## AuSc2Si2 (C2/m)
DFT-r2SCAN results
rigidity modulus: 62.3 GPa
Young's modulus E: 159 GPa
lateral contraction ratio ν: 0.28
density: 6.41 g cm⁻³
bulk modulus of elasticity: 118 GPa
Ranganathan–Ostoja-Starzewski anisotropy index: 0.10

## ordered Ga0.5Al0.5Bi (I-42d)
r2SCAN+rVV10 results
Ga–Bi nearest-neighbor distance: 2.74 Å
Al–Bi nearest-neighbor distance: 2.75 Å

## KMn2HTe2 (Pmmn)
DFT-HSE06 results
calculated minimum direct band gap: 2.73 eV

## AuH5K7 (Cmcm)
r2SCAN+rVV10 results
avg. Bader charge (K): 0.74 e
avg. Bader charge (Au): -1.24 e
avg. Bader charge (H): -0.79 e

## Pd3Sn (P63/mmc)
RPA@r2SCAN results
E_f: -0.54 eV/atom

## BiPo2Tl (R-3m)
r2SCAN+rVV10 results
C11: 64.3 GPa
C12: 16.6 GPa
C13: 25.5 GPa
C33: 41.6 GPa
C44: 30.2 GPa
C14: 16.8 GPa

## titanium trisulphide (P21/m)
DFT-PBE results
calculated bandgap: 0.25 eV
observed: band gap = 0.9 eV (77 K, photocurrent spectroscopy)

## GdIn2Ni (Cmcm), (100) facet, GdIn2Ni-terminated, with GdIn2Ni beneath
DFT-r2SCAN results
work function: 4.05 eV

## Co2Pt (Immm)
DFT-r2SCAN results
volume per atom: 12.5 Å³/atom

## Ag2GeS3 (Cc), (010) facet, slab thickness = 12.1 Å
rev-vdW-DF2 results
surface electron affinity χ: 4.70 eV

## Co4Mg6ScY3 (Cm)
r2SCAN+rVV10 results
electronic density of states near the Fermi level (within about 0.4 eV): 0.749 states/eV per atom
enthalpy of mixing ΔH_mix from the Cmmm end members Mg3Y2Co2 and Mg3Sc2Co2: 9.916 meV atom⁻¹

## (NH4)2Co[B6O7(OH)6]2·4H2O (P-1)
r2SCAN+U+rVV10 results
saturation magnetization: 0.059 T

## Ag2Cu7 (P-31m), on the lattice of Ni2Cu7
DFT-r2SCAN results
mean nearest-neighbor separation: 2.435 Å
mean distance between the silver site and the 12 closest atoms: 2.536 Å

## PS6ScZr (C2/c)
r2SCAN+rVV10 results
bulk modulus: 18 GPa

## BaCe2O4 (Pnma)
r2SCAN+U results
ω_max: 542 cm⁻¹
maximum longitudinal phonon frequency at the Gamma point: 542 cm⁻¹
⟨ω_ph⟩: 228 cm⁻¹
first-moment Debye temperature: 437 K
width of the largest phonon bandgap: 31 cm⁻¹
ZPE: 42.3 meV atom⁻¹

## ordered Mg0.75Zn0.25S (I-42m)
DFT-HSE06 results
calculated bandgap: 4.20 eV

## GaRh2Zn (P4/mmm)
DFT-r2SCAN results
electric field gradient (EFG) V_zz at rhodium nuclei: -0.21 ×10²¹ V/m²
electric field gradient asymmetry η at the rhodium nucleus: 0.00
electric field gradient (EFG) V_zz at zinc nuclei: 0.72 ×10²¹ V/m²
electric field gradient asymmetry η at the zinc nucleus: 0.00
Zn quadrupolar coupling magnitude: 2.12 MHz
maximum zinc nuclear quadrupole resonance (NQR) frequency: 0.635 MHz

## FPSrZn (P4/nmm), P_F
DD-RSH-CAM results
trap level E_t − E_v (2+/0): 0.79 eV
trap depth E_c − E_t (2+/0): 1.46 eV

## Al4CdSb4Se (R3m)
DFT-r2SCAN results
remark: without LO-TO splitting
highest optical phonon frequency at Γ: 365 cm⁻¹

## Ga2PAs (P3m1), +2.25% shear strain between [11-20] and [1-100]
DFT-HSE06 results
calculated E_g^dir: 1.495 eV
strain-induced change in total energy: 1.802 meV atom⁻¹
σ_shear: 1.185 GPa
observed: GaP0.5As0.5 (alloy, F-43m): smallest direct gap = 2.04 eV (polycrystal, 1e+17 carriers per cm³, 300 K, electroreflectance)

## Na2Ti6O13 (C2/m)
vdW-DF-cx results
E_f: -3.02 eV/atom
observed: formation enthalpy = -6320 kJ/mol (powder, 298.15 K, hydrofluoric acid solution calorimetry)

## Li6NIBr2 (C2/m)
DFT-r2SCAN results
calculated smallest same-k valence-to-conduction gap with SOC: 3.03 eV

## AuBaLaSe2Te (Cmcm)
r2SCAN+SOC results
intrinsic thermopower at 900 K with a scattering rate proportional to the density of states: 84 μV/K

## MgPd6W (P4/mmm)
DFT-r2SCAN results
electric field gradient (EFG) V_zz at magnesium nuclei: 0.29 ×10²¹ V/m²
electric field gradient asymmetry η at the magnesium nucleus: 0.00
Mg quadrupolar coupling magnitude: 1.39 MHz
maximum magnesium nuclear quadrupole resonance (NQR) frequency: 0.417 MHz
electric field gradient (EFG) V_zz at tungsten nuclei: 4.10 ×10²¹ V/m²
electric field gradient asymmetry η at the tungsten nucleus: 0.00